{"formula": "Nd-Mg-Pt compound NdMgPt", "sg": "P-62m, #189", "xc": "DFT-r2SCAN", "volume [Å³ per atom]": 23, "measured": "volume 22.20 Å³/atom (diffraction)"}
{"formula": "epsilon-indium(III) sulfide", "case": "strained +3% in shear between [0001] and [1-100]", "xc": "DFT (LDA)", "lowest zone-centre optic mode frequency (negative when imaginary) [cm-1]": 61.00}
{"formula": "BaPd5Bi2", "sg": "Immm", "xc": "DFT-r2SCAN", "ratio of absorption cross-section to particle volume for a small sphere suspended in water at wavelengths of 400 to 700 nm [μm²/μm³]": 23, "ratio of absorption cross-section to particle volume for a small sphere suspended in water at wavelengths of 700 to 1350 nm [μm²/μm³]": 6.5}
{"formula": "Ru-Fe-Al compound Ru2FeAl", "sg": "Fm-3m, #225", "case": "(110) biaxial strain, ε = +1.6%", "xc": "DFT-PBEsol", "remark": "not the ground state", "element-resolved orbital moment for the most magnetic element [μ_B]": 0.077, "energy relative to the unstrained structure [meV/atom]": 9.012, "average in-plane normal stress (+ tensile, − compressive) [GPa]": 6.913}